| Crystal | Space group | Case | Theory | Result | measured |
|---|---|---|---|---|---|
| ScAgSe$_{2}$ | P$\bar{3}$m1 | at a pressure of 1 GPa | PET-OMAD-S (machine-learned potential) | isotropic average of the lattice thermal conductivity tensor at 300 K 1.149 W/m-K; 300 K lattice thermal conductivity (LTC) transverse to the c axis 1.278 W/m-K; c-axis κ$_{lat}$ at 300 K 0.892 W/m-K; orientation-averaged phonon thermal conductivity at 300 K for isotopically pure material 1.152 W/m-K | - |
| wurtzite-derived Mg$_{2}$SbN$_{3}$ | - | -0.8% uniaxial deformation along [001] | PET-OMat-S (machine-learned potential) | isotropic average of the lattice thermal conductivity tensor at 300 K 33.96 W/m-K; orientation-averaged phonon thermal conductivity at 300 K for isotopically pure material 35.18 W/m-K | - |
| MgMoN$_{2}$ | P6$_{3}$/mmc | -0.8% uniaxial deformation along [11$\bar{2}$0] | PET-OMat-S+D3(BJ) (machine-learned potential) | isotropic average of the lattice thermal conductivity tensor at 300 K 65.14 W/m-K; 300 K lattice thermal conductivity (LTC) transverse to the c axis 81.82 W/m-K; c-axis κ$_{lat}$ at 300 K 31.78 W/m-K; orientation-averaged phonon thermal conductivity at 300 K for isotopically pure material 82.40 W/m-K | - |
| SrMg2P2 | P-3m1 | +1.6% uniaxial strain along [0001] | PET-MAD-S 1.6+D3(BJ) (machine-learned potential) | isotropic average of the lattice thermal conductivity tensor at 300 K 7.119 W/m-K; 300 K lattice thermal conductivity (LTC) transverse to the c axis 7.651 W/m-K; c-axis κ$_{lat}$ at 300 K 6.056 W/m-K; orientation-averaged phonon thermal conductivity at 300 K for isotopically pure material 7.224 W/m-K | - |
| fluorite CdF2 | Fm-3m | - | PET-OMAD-S (machine-learned potential) | isotropic average of the lattice thermal conductivity tensor at 300 K 3.474 W/m-K; orientation-averaged phonon thermal conductivity at 300 K for isotopically pure material 3.481 W/m-K | thermal conductivity 4.3 W/(m K) (300 K) |
| Al2PAs | P-4m2 | - | PET-MAD-S 1.6+D3(BJ) (machine-learned potential) | isotropic average of the lattice thermal conductivity tensor at 300 K 68.47 W/m-K; 300 K lattice thermal conductivity (LTC) transverse to the c axis 73.25 W/m-K; c-axis κ$_{lat}$ at 300 K 58.91 W/m-K; orientation-averaged phonon thermal conductivity at 300 K for isotopically pure material 68.47 W/m-K | - |
| Al$_{4}$As$_{3}$Sb | Pmm2 | at a pressure of 3 GPa | PET-OMAD-S+D3(BJ) (machine-learned potential) | isotropic average of the lattice thermal conductivity tensor at 300 K 26.25 W/m-K; orientation-averaged phonon thermal conductivity at 300 K for isotopically pure material 26.49 W/m-K | - |
| GeSi$_{2}$ | I4$_{1}$/amd | at a pressure of 1.5 GPa | PET-MAD-S 1.6 (machine-learned potential) | isotropic average of the lattice thermal conductivity tensor at 300 K 68.08 W/m-K; 300 K lattice thermal conductivity (LTC) transverse to the c axis 78.47 W/m-K; c-axis κ$_{lat}$ at 300 K 47.29 W/m-K; orientation-averaged phonon thermal conductivity at 300 K for isotopically pure material 79.25 W/m-K | - |
| magnesium boronitride | P4/mmm | +2.4% uniaxial deformation along [110] | PET-OMat-S (machine-learned potential) | isotropic average of the lattice thermal conductivity tensor at 300 K 10.67 W/m-K; 300 K lattice thermal conductivity (LTC) transverse to the c axis 12.00 W/m-K; c-axis κ$_{lat}$ at 300 K 8.001 W/m-K; orientation-averaged phonon thermal conductivity at 300 K for isotopically pure material 10.91 W/m-K | - |